Calculated properties

When unstrained KNbO3 (orthorhombic, Amm2) is measured, the thermal conductivity is 4 W/(m K). rhombohedral KNbO3 (ε_biax = -0.5% in the (10-10) plane) was studied in DFT (PBEsol), where its softest optical mode frequency at q = 0 (negative if unstable) equals 169.7 cm-1, its directionally averaged lattice thermal conductivity κ_L at 300 K equals 8.658 W m-1 K-1, its 300 K lattice thermal conductivity (LTC) transverse to the c axis equals 8.190 W m-1 K-1, its c-axis phonon thermal conductivity κ_ph at T = 300 K equals 9.593 W m-1 K-1 and its orientation-averaged phonon thermal conductivity at 300 K for isotopically pure material equals 8.705 W m-1 K-1. Within DFT (r2SCAN), Ca3SiO (space group Imma, #74) is found to have a softest optical mode frequency at q = 0 (negative if unstable) of 10.41 cm-1. Within DFT (r2SCAN), Y2Cr3O12 (space group P-1, #2) is found to have a hull distance of 31 meV per atom, a cohesive energy (E_coh) of 5.56 eV per atom and a density ρ of 3.99 g/cm³. Cu6GaSi (space group Pmm2, #25) was studied in DFT (r2SCAN), where its partial DOS of Cu 3d states at E_F per eV and Cu atom equals 0.11, its partial DOS of Ga 4s states at E_F per eV and Ga atom equals 0.085, its partial DOS of Ga 4p states at E_F per eV and Ga atom equals 0.44 and its partial DOS of Si 3p states at E_F per eV and Si atom equals 0.40. PbFCl-type PbIF was studied in r2SCAN+rVV10, where its hull distance equals 0.0 meV per atom, its cohesive energy (E_coh) equals 3.50 eV per atom, its density ρ equals 7.43 g/cm³ and its heat of formation with spin-orbit effects included equals -1.573 eV per atom. In experiments on Ca2V2O7 (P-1), the band gap is 2.67 eV (powder, UV-visible absorption edge). Ca2V2O7 (space group P-1, #2) was studied in hybrid DFT (HSE06), where its computed direct gap E_g^dir equals 4.58 eV. Within DFT (r2SCAN), Zr6CrAl2 (space group P-62m, #189) is found to have a volume per atom of 21.0 Å³/atom. Within optB88-vdW, Ba3SrO4 (space group Pm-3m) (+3% shear strain between [110] and [001]) is found to have a computed energy gap of 2.20 eV. Within r2SCAN+rVV10 shifted to the HSE06 gap, RbK2PuBr6 (space group P21/c, #14) is found to have a refractive index n (λ → ∞) of 1.64, an ε_inf of 2.69, a refractive index at 589 nm of 1.66, a birefringence in the long-wavelength limit of 0.007, a birefringence at a wavelength of 589 nm of 0.008 and an Abbe number (ν_d) of 46. Within r2SCAN+U, Ca2CrSbO6 (space group P21/m) is found to have a r.m.s. amplitude of vibration of antimony parallel to the a axis at 298 K of 0.050 Å, a Sb rms displacement from equilibrium along b, ⟨u_b²⟩^(1/2), at 298 K of 0.049 Å, a 298 K rms displacement ⟨u_c²⟩^(1/2) of antimony atoms of 0.049 Å, a r.m.s. amplitude of vibration of oxygen parallel to the a axis at 298 K of 0.076 Å, an O rms displacement from equilibrium along b, ⟨u_b²⟩^(1/2), at 298 K of 0.079 Å and a 298 K rms displacement ⟨u_c²⟩^(1/2) of oxygen atoms of 0.077 Å. Within DFT (PBEsol), InAl2P3 (space group I-4m2) is found to have a softest optical mode frequency at q = 0 (negative if unstable) of 84.02 cm-1, a directionally averaged lattice thermal conductivity κ_L at 300 K of 28.94 W m-1 K-1, a 300 K lattice thermal conductivity (LTC) transverse to the c axis of 33.41 W m-1 K-1 and an orientation-averaged phonon thermal conductivity at 300 K for isotopically pure material of 29.00 W m-1 K-1. ScPd2Al3 (space group P6/mmm, #191) was studied in DFT (r2SCAN), where its partial DOS of Sc 3d states at E_F per eV and Sc atom equals 0.69, its partial DOS of Pd 4d states at E_F per eV and Pd atom equals 0.21 and its partial DOS of Al 3p states at E_F per eV and Al atom equals 0.33. Within N12, a (11-20) film of InGa4Bi (about 7 Å thick, with Ge for the outermost Ga) is found to have a density of states within about 0.2 eV of the Fermi energy of 0.530 states/eV per atom. Within r2SCAN shifted to the HSE06 gap, Ag2HgSiS4 (space group I-42m, #121) is found to have a computed absorption onset relative to the band gap of 0.21 eV, a direct absorption onset at α = 10 μm⁻¹ of 2.86 eV, a direct absorption coefficient at 589 nm of 2.8 per μm and a theoretical maximum power conversion efficiency of a 0.5 μm thick solar cell from direct absorption of 23.0 %. Within hybrid DFT (HSE06), V_Cd in ordered Hg0.75Cd0.25S (space group I-42m, #121) (remark: further charges may be stable) is found to have a charge-state transition level (4+/0) referenced to the VBM of 0.59 eV, a charge-state transition level (4+/0) under the CBM of 0.23 eV, a charge-state transition level (0/2-) referenced to the VBM of 0.79 eV and a charge-state transition level (0/2-) under the CBM of 0.03 eV. C12H17N3O2S (space group Pc, #7) was studied in r2SCAN+rVV10, where its hull distance equals 205 meV per atom, its cohesive energy (E_coh) equals 4.60 eV per atom and its density ρ equals 1.35 g/cm³.